compound, space group, case, method, remark, result, experiment
tetragonal Ru4AlSi3, I4/mmm, -, r²SCAN, -, spectral reflectance R(λ) at 450 nm 40 %; spectral reflectance R(λ) at 550 nm 37 %; spectral reflectance R(λ) at 633 nm 32 %; spectral reflectance R(λ) at 650 nm 30 %, -
tetragonal AgCd2InS4(001) surface, I-42m, "top layer a half layer of Cd, then 2 S, from the bulk band edges", r2SCAN+rVV10, -, E_vac − E_CBM 4.5 eV, -
rhombohedral IrAuF6, R-3, -, PBEsol, doubtful, largest on-site spin moment 0.661 μ_B, -
monoclinic MgTiSiO5, Cc, at 600 K, r²SCAN, -, cubic anharmonicity of the forces at classical thermal amplitudes as a percentage of the harmonic term 19; four-phonon percentage of the total scattering rate of heat-carrying phonons 16; percentage of lattice thermal conductivity from wave-like tunnelling 47, -
tetragonal Rb2In2PbSn, P4mm, +1.8% shear strain between [001] and [110], PBEsol, -, lowest optical phonon frequency at Γ (imaginary shown as negative) 31.41 cm⁻¹, -
Ba3CuTa2O9, C2/m, -, r²SCAN, -, Ta–O nearest-neighbor distance 1.91 Å; Cu–O nearest-neighbor distance 1.96 Å; Ba–O nearest-neighbor distance 2.84 Å, -
tetragonal LaRhP(112) surface, I41md, "top layer Rh, then La and, on the other side, top layer P, then La", r²SCAN, -, average surface energy 1.10 J m⁻²; mean direction-averaged surface stress (tensile positive) 1.0 N/m, -
FrCu3O2, P-3m1, -, r2SCAN shifted to the HSE06 gap, -, theoretical blueshift of the absorption onset from the bandgap 0.05 eV; absorption threshold for vertical transitions at α = 10 μm⁻¹ 3.39 eV; 589 nm absorption coefficient due to k-conserving transitions 0.00 per μm; ideal PCE at 0.5 μm absorber thickness (direct transitions only) 7.5 %, -
orthorhombic SrLuCuSe3(130) surface, Cmcm, "top layer Cu, then SrSe, from the bulk band edges", HSE06, -, surface ionization potential (IP) 4.6 eV, -
tetragonal ZnGa2Se4, P-42m, -, r²SCAN, -, "lowest optical phonon frequency at Γ (imaginary shown as negative) 77.36 cm⁻¹; lattice thermal conductivity at 300 K, averaged over x, y and z 10.52 W/(m·K); κ_lat ⊥ c at 300 K 11.57 W/(m·K); κph ∥ c at 300 K 8.416 W/(m·K); direction-averaged lattice contribution to the thermal conductivity at 300 K with every element isotopically pure 10.99 W/(m·K)", -
LaBiSb, I4/mmm, -, r2SCAN+rVV10, -, magnetization M 0.0 Bohr magnetons per atom, -
rhombohedral FeAlO3(0001) surface, R3c, -, r2SCAN+U, -, surface formation energy 1.7 J m⁻², -
orthorhombic Sc4CSe3, Cmmm, -, MACE-MPA-0 (machine-learned potential), -, GH 64.64 GPa; VRH Young's modulus 158.4 GPa; Poisson's ratio from the Hill-averaged bulk and shear moduli 0.226; vL (polycrystal) 6.122 km/s; polycrystalline shear wave velocity 3.644 km/s; θD^el 455.9 K, -
orthorhombic CaGdLuO4, Imma, -, "PBEsol ΔSCF, scaled to measurement", -, est. first 4f-to-5d transition energy of Ce(III) in absorption 2.72 eV, -
Gd2O2Te, I4/mmm, -, r2SCAN+rVV10, -, mean atomic volume 20 Å³ per atom, volume 19.67 Å³/atom (diffraction)
cubic Cs2TiI6, -, -, r2SCAN with spin–orbit coupling, -, SOC-induced valence-band spin splitting 0.00 meV; valence-band spin-splitting strength αv 0.00 eV Å; spin-orbit-induced spin splitting in the conduction band 0.00 meV; spin-splitting coefficient αCB 0.00 eV Å, -
C10H8N4I4, P-1, -, r2SCAN+rVV10, -, mean atomic volume 15 Å³ per atom, "volume 15.73 Å³/atom (100 K, diffraction)"
Al4N3P, P-43m, at 8 GPa, PBEsol, without LO-TO splitting, highest Γ-point phonon frequency 606 cm⁻¹, -
hexagonal Y3Mg3Rh2Ir, P-62m, -, r²SCAN, -, ρλ along the worst axis 22.5 ×10⁻¹⁶ Ω m², -
HfTaVO6, P42nm, -, r2SCAN+U and HSE06, -, optical dielectric constant 4.67; ionic permittivity 29.5; optical refractive index 2.16; refractive index anisotropy (Δn) 0.093; R (below Eg) 0.135; electronic polarizability 13.7 Å³ per formula unit, -
monoclinic Cs2ZnSnTe2Se2, C2, -, PBEsol, -, theoretical energy gap 1.2 eV, -
orthorhombic CaLaPd2, Pmc21, -, r²SCAN, -, average atomic basin volume of calcium from Bader analysis 14.5 Å^3; average atomic basin volume of lanthanum from Bader analysis 23.9 Å^3; average atomic basin volume of palladium from Bader analysis 29.6 Å^3, -
orthorhombic YAgTeSe, Cmm2, -, r2SCAN+rVV10, -, B/G 2.15; longitudinal wave velocity 3.71 km/s; vt 1.99 km/s; average sound velocity 2.22 km/s; ΘD 222 K; glass limit of κ_lat 0.48 W/(m·K), -
BaAg2SbCl8, P-1, -, r2SCAN+rVV10, -, average atomic basin volume of silver from Bader analysis 20.2 Å^3; average atomic basin volume of barium from Bader analysis 28.1 Å^3; average atomic basin volume of antimony from Bader analysis 16.6 Å^3; average atomic basin volume of chlorine from Bader analysis 30.6 Å^3, -
Hf2TaMoSi2, Pmc21, "(010) surface, 16.5 Å film", r2SCAN+D3(BJ)-ATM+SOC, -, electron work function 4.1 eV, -
hexagonal LaIr3Al2, P6/mmm, -, r²SCAN, -, hyperbolic bandwidth 0.00 eV; ⟨ε2^inter⟩ (800–2500 nm) 37, -
monoclinic LiCoUS3, P21/m, -, r²SCAN, -, E_above_hull 55 meV per atom; cohesion energy 4.77 eV/atom; density ρ 5.87 g/cc; formation enthalpy with spin-orbit coupling -1.334 eV/atom, -
triclinic Pr2MoB2O9, P-1, "Si_B, site 2i at 0.24 0.75 0.84", r2SCAN with HSE06 band edges, -, emission FWHM at 300 K for hole capture in charge state 0 0.75 eV, -
orthorhombic HfGeS3, Pnma, -, r2SCAN+rVV10 and r2SCAN, -, Froehlich coupling parameter of the electron polaron 1.55; polaronic binding energy of a conduction electron 47 meV; electron polaron effective mass 1.0 m_e; αh 1.57; h⁺ polaron binding energy 49 meV; polaron-renormalized hole effective mass 1.3 m_e, -
cubic TiPtCu4, F-43m, -, EAM (force field), -, bulk modulus B0 166 GPa, -
orthorhombic Mg5Rh6Si, Cmmm, -, r²SCAN, -, Rh–Si nearest-neighbor distance 2.51 Å; Mg–Rh nearest-neighbor distance 2.59 Å, -
triclinic Ba2PbAmO6, P-1, -, r²SCAN, -, magnitude of the Am spin magnetic moment with spin-orbit coupling 4.34 μ_B; total spin magnetization with SOC 4.83 μB per formula unit, -